Computed values

| formula | space group | functional | static dielectric constant | lab value |
|---|---|---|---|---|
| Cu$_5$MnF$_{12}$ | #12 | PBEsol+U | 7.0 | - |
| Sr2CaAl2P4 | C2/m | r²SCAN | 16.1 | - |
| ordered Ba$_{0.5}$Sr$_{0.5}$MoO$_4$ | #119 | r²SCAN | 7.3 | Ba0.5Sr0.5MoO4 (alloy, I41/a): static permittivity 10.58 (95% dense, 295 K, dielectric measurement at 5 MHz) |
| SrCaCrNbO$_6$ | #7 | r2SCAN+U and HSE06 | 23.1 | - |